Researchers measured AgInSe2 (α-NaFeO2 type, R-3m, hexagonal axes, Z = 3, 300 K, high-pressure phase, metastable at 1 bar) and found that its unit-cell volume is 268.2 Å³.
Researchers measured ThN (NaCl type, Fm-3m, Z = 4, 298 K, melted, up to 1.2% oxygen impurity, Debye-Scherrer X-ray diffraction) and found that its unit-cell volume is 137.3 Å³.
Researchers measured BaFe4As12 (filled skutterudite, Im-3, 34 atoms per cell) and found that its unit-cell volume is 592.2 Å³.
Researchers measured CeNi4Sn2 (I-4c2, Z = 4, diffraction) and found that its unit-cell volume is 473 Å³.
When K5CeCo2N12O24 (Pn-3, 88 atoms per cell, diffraction) is measured, the unit-cell volume is 1154 Å³.
Researchers measured CuH12C3SN6O7 (Pbcn, 120 atoms per cell, diffraction) and found that its unit-cell volume is 1069 Å³.
When ZrSi3Pd3 (Cmcm, 28 atoms per cell, 295 K, diffraction) is measured, the unit-cell volume is 417.4 Å³.
Researchers measured ZrIN (Pmmn, 6 atoms per cell) and found that its unit-cell volume is 144.5 Å³.